RPBE run on FeB2 (iron diboride) (#59), compare: mixture finished: volume V from the Hammer–Hansen–Nørskov functional (RPBE) = 7.81 Å³/atom, RPBE formation energy = -0.239 eV atom⁻¹, RPBE max. site moment = 0.00 μB [measured: FeB2 (P6/mmm): volume 8.12 Å³/atom (diffraction)]
RPBE run on LuReN3 (#62), compare: mixture finished: volume V from the Hammer–Hansen–Nørskov functional (RPBE) = 11.56 Å³/atom, RPBE formation energy = -0.470 eV atom⁻¹